First-principles data

- CsRbOs2O8 (space group C2/m): r²SCAN+rVV10 mh* along a 6.5 mₑ, effective hole mass parallel to b 9.1 mₑ
- CuVF6 (copper vanadium fluoride) (space group P-1): r²SCAN dNN(V–F) 1.78 angstrom, dNN(Cu–F) 1.91 angstrom
- MgGeN2 (space group R3m), +0.5% uniaxial strain along [0001]: HSE calculated bandgap energy 1.51 eV; vs experimental value: MgGeN2 (Pna21): band gap = 4.28 eV (film, optical transmittance)
- NaAlO2 (space group Pna21): r²SCAN enthalpy of formation -2.83 eV/atom; vs experimental value: formation enthalpy = -1130 kJ/mol (298 K, thermochemical tables)
- FrCr5Se8 (francium chromium selenide) (space group C2/m): r²SCAN spin splitting between the valence band edges 0.25 eV, opposite-spin conduction band edge above the CBM 0.82 eV
- monoclinic silver carbonate: r²SCAN minimum optical phonon frequency ω_min at the Γ point (imaginary modes negative) 16.59 cm^-1
- Ti3ZnC2 (space group P63/mmc): MS-B86bl cell volume per atom 12.6 Å³ per atom
- indium titanate (space group Pnma): r²SCANh, of the electrons alone, at long wavelengths birefringence magnitude 0.120, optical index n 2.159